Calculated properties

Calculations on BaV2O5(SeO3) (space group Pnma) with revPBE (remark: it relaxed far from the starting structure) yield a lattice parameter a of 13.675 Å, a b of 5.444 Å and a lattice constant c of 11.417 Å. Experimentally, it has a = 13.929, b = 5.379, c = 8.985 Å (296 K, diffraction, on the paper's own axes). Calculations on C6H5ClN2O2 (space group Pc) (at 1 GPa) with rVV10 yield a lattice parameter a of 10.89 Å, a b of 3.554 Å, a lattice constant c of 16.68 Å, a calculated density of 1.790 g cm⁻³, a mean nearest-neighbour distance of 1.203 Å and a shortest O–X distance (X in the first shell) of 1.256 Å. As measured, C6H5ClN2O2 (Pc) has a = 11.272, b = 3.802, c = 17.016 Å (single crystal, 293 K, single-crystal diffraction, on the paper's own axes). With DFT-r2SCAN, we obtain for C2 Ge3 Si3 (space group Pmm2, No. 25) (-2.4% uniaxial strain along [001]) a lattice parameter a of 3.545 Å, a b of 3.588 Å, a lattice constant c of 9.861 Å, a calculated density of 4.319 g cm⁻³, a mean nearest-neighbour distance of 2.130 Å and a shortest Si–X distance (X in the first shell) of 2.018 Å. Calculations on Ge substituting for Al in AlSnO3 (space group P-31m) (1 in 6) with DFT-r2SCAN yield a lattice parameter a of 4.979 Å, a lattice constant c of 6.688 Å, an average distance from the dopant site to its 6 nearest neighbors of 1.892 Å and a volume change per atom of 4.001 %. Calculations on Br1 H1 I1 K1 (space group Pm, No. 6) with DFT-HSE06 yield a lattice parameter a of 4.940 Å, a b of 4.742 Å and a lattice constant c of 7.068 Å. Calculations on MgAl2O4 (space group Cmcm) (+1% uniaxial strain along [001]) with DFT-r2SCAN yield a lattice parameter a of 2.771 Å, a b of 9.146 Å, a lattice constant c of 9.466 Å, a calculated density of 3.939 g cm⁻³, a mean nearest-neighbour distance of 1.902 Å and a shortest Mg–X distance (X in the first shell) of 2.018 Å. In the lab, MgAl2O4 (Cmcm) shows a = 2.79, b = 9.213, c = 9.397 Å (single crystal, single-crystal X-ray diffraction, on the paper's own axes). In the lab, unstrained MgAl2O4 (spinel, Fd-3m) shows a density of 3.55 g/cm³ (given as specific gravity). Calculations on Sn5Pb4Si3 (space group P3m1) with DFT-r2SCAN yield a lattice parameter a of 4.508 Å, a lattice constant c of 22.54 Å, a calculated density of 6.305 g cm⁻³, a mean nearest-neighbour distance of 2.718 Å, a shortest Pb–X distance (X in the first shell) of 2.714 Å and a distance from Pb to its farthest first-shell neighbor of 3.005 Å. Calculations on B_Al (site 2 of 4) in Al4 As6 Ga1 In1 (space group Pm, No. 6) (1 in 16) with DFT-r2SCAN yield a lattice parameter a of 6.998 Å, a b of 4.033 Å, a lattice constant c of 9.888 Å, an average distance from the dopant site to its 4 nearest neighbors of 2.178 Å and a volume change per atom of -1.890 %.